First-principles data

Compound	Space group	System	Theory	Remark	Result	lab value
Ca3B2S6	C2/c, monoclinic	-	r2SCAN shifted to the HSE06 gap	-	n(589 nm) at 43° from the a axis 2.12; refractive index at 589 nm at 29° to the c axis 2.33; n (E ∥ b, λ = 589 nm) 2.34	-
Ag4Te3	Fd-3m, cubic	-	r2SCAN+rVV10	-	avg. Im ε_inter for λ from 800 to 2500 nm 28	-
PdZn2	P-3m1	-	DFT-LDA	-	cell volume per atom 13.8 Å^3/atom	-
Cd2HgSe3	Cc, monoclinic	-	r2SCAN+rVV10 and r2SCAN	-	average electronic dielectric constant 8.32	-
Co2Cu2Ni3	C2/m, monoclinic	-	r²SCAN	-	DOS near E_F (about ±0.2 eV) 0.777 states/eV per atom; spin polarization near E_F -61.08 %; maximum spin magnetic moment on a single atom 2.031 Bohr magnetons	-
Si0.91B0.09O1.96 glass	-	-	r2SCAN+rVV10	a learned potential made the glass; the cells have voids	density 2.19 g/cc	-
HgMgO2	R-3m, rhombohedral	N atom occupying an O lattice site (NO), μ_i fixed by the host's decomposition phases	r2SCAN with HSE06 band edges	-	formation energy at the VBM for charge state +1 3.75 eV; formation energy at the VBM for charge state 0 4.88 eV; formation energy at the VBM for charge state -1 7.28 eV	-
EuCd2P2	P-3m1	-	HSE	-	calculated band gap E_g 0.93 eV	band gap 1.23 eV (4 K, infrared transmission edge)
Ta2Li16ON8	R-3, rhombohedral	-	r²SCAN	-	Li c-axis RMS displacement at 298 K 0.107 angstrom; root-mean-square displacement of lithium perpendicular to the c axis at 298 K 0.107 angstrom; Ta c-axis RMS displacement at 298 K 0.058 angstrom; root-mean-square displacement of tantalum perpendicular to the c axis at 298 K 0.055 angstrom; O c-axis RMS displacement at 298 K 0.075 angstrom; root-mean-square displacement of oxygen perpendicular to the c axis at 298 K 0.078 angstrom	-
strontium gallium sulfide	I422, tetragonal	T = 300 K	r²SCAN	-	cutoff frequency for 50% of the phonon heat transport 76 1/cm; cutoff frequency for 90% of the phonon heat transport 149 1/cm	-
In5CuTe8	C2, monoclinic	(1 2 -1) face	r2SCAN+rVV10	-	surface energy γ 0.53 J/m^2	-
TiZrS6	Pm, monoclinic	-	r2SCAN and r2SCAN+rVV10	signs depend on the cell's orientation	electronic contribution to the Pockels coefficient r42 -1.29 pm/V; electronic contribution to the Pockels coefficient r33 1.99 pm/V; electronic contribution to the Pockels coefficient r51 -1.10 pm/V; electronic contribution to the Pockels coefficient r13 -0.77 pm/V; electronic contribution to the Pockels coefficient r23 -0.73 pm/V; electronic contribution to the Pockels coefficient r62 0.05 pm/V	-
GaSb3N3As	P3m1, trigonal	-	PET-OMAD-S (machine-learned potential)	doubtful: the cell is unstable against strain in DFT	elastic modulus C44 25.51 GPa; Hill-averaged Poisson ratio 0.309; aggregate compressional wave velocity V_P 3.680 km s⁻¹; aggregate shear-wave velocity V_S 1.933 km s⁻¹; Debye temperature Θ_D from the average sound velocity 242.0 K	-
AgPdSr4	C2/c, monoclinic	-	r²SCAN	elastically unstable	density 4.22 g/cc	-
TiAl5	P6322	-	r²SCAN	-	heat of formation -0.20 eV atom⁻¹	-
Al2Pd3Sr	Cmcm, orthorhombic	-	r²SCAN	-	reflectivity at 450 nm 51 %; reflectivity at 550 nm 63 %; reflectivity at 633 nm 69 %; reflectivity at 650 nm 71 %	-
Mo8La7O24	P1, triclinic	-	r2SCAN+U	-	modulus of elasticity in shear 66 GPa; elastic modulus 175 GPa	-
Si0.52N0.38O0.1 glass (ρ = 2.454 g/cm³)	-	-	r2SCAN+rVV10	a learned potential made the glass	harmonic phonon specific heat at 500 K 0.939 J g⁻¹ K⁻¹; harmonic phonon specific heat at 600 K 0.995 J g⁻¹ K⁻¹	-
TaLaBa2O6	C2/m, monoclinic	-	GGA-PBEsol	-	cell volume per atom 15.8 Å^3/atom	-
Al6Fe6Y	Immm, orthorhombic	-	r²SCAN	-	density of electronic states at ε_F 0.45 per eV per atom	-
PbTlRbBr6	P312, trigonal	-	HSE	-	calculated smallest direct band-gap energy E_g,dir 2.48 eV; calculated band-gap energy (incl. SOC) 2.07 eV; calculated minimum vertical band gap in the presence of SOC 2.42 eV	-
Ni2CoV	Amm2, orthorhombic	-	r²SCAN	-	Co–Ni nearest-neighbor distance 2.46 angstrom; Ni–Ni nearest-neighbor distance 2.47 angstrom; V–Co nearest-neighbor distance 2.47 angstrom; V–Ni nearest-neighbor distance 2.47 angstrom	-
Si3N4 glass	-	Ge atom occupying a Si site (GeSi), avg. over sites	HSE	this method missed its lab check in oxides; a learned potential made the glass; only 2 of 6 sites gave a value	vertical defect level above E_v, charge state -2 to -1 0.87 eV; vertical (Franck–Condon) -2 → -1 transition level below the CBM 3.42 eV	-
Y3Pd on top of Al2O3	-	-	r²SCAN	a learned potential made the glass; this method failed a lab check: effective work function on HfO₂	effective work function 3.444 eV	-
2H-carborundum	-	Al atom occupying a Si lattice site (AlSi), at the chemical potential limit most favorable to the defect	r2SCAN with HSE06 band edges	-	formation energy at the VBM for charge state 0 1.87 eV; formation energy at the VBM for charge state -1 2.03 eV	-
C8H16N2O2	P21/c, monoclinic	-	r2SCAN+rVV10	-	cell volume per atom 8.5 Å^3/atom	-
LaSrSbTe	R3m, rhombohedral	Sr vacancy (VSr), at the chemical potential limit most favorable to the defect	r2SCAN+rVV10 with HSE06 band edges	-	energy of defect formation with the Fermi level at the gap centre 2.28 eV	-
V3MgO6	P1, triclinic	-	r2SCAN+U	-	energy above hull (E_hull) 95 meV per atom; density 4.05 g/cc	-
KLaP2S6	P21/c	-	r²SCAN	-	energy above hull (E_hull) 0.0 meV per atom; cohesive energy 4.13 eV atom⁻¹; density 2.89 g/cc	-
YSc2RhIn3Ge2	Amm2	-	r²SCAN	-	interband contribution to ε_2 at 3 eV 19; interband contribution to ε_2 at 5 eV 8.7	-
Heusler TiPd2Sn	Fm-3m	-	GGA-PBEsol	-	lowest optical phonon frequency at Γ (imaginary shown as negative) 89.21 1/cm	-
Nd2Be2SiO7	P-421m	at 300 K	r²SCAN	-	force from third-order IFCs as % of that from second-order IFCs at classical thermal displacements 14; 100 × τ_4ph⁻¹/τ_total⁻¹ for heat-carrying modes 4; coherence contribution to lattice thermal conductivity in percent 6	-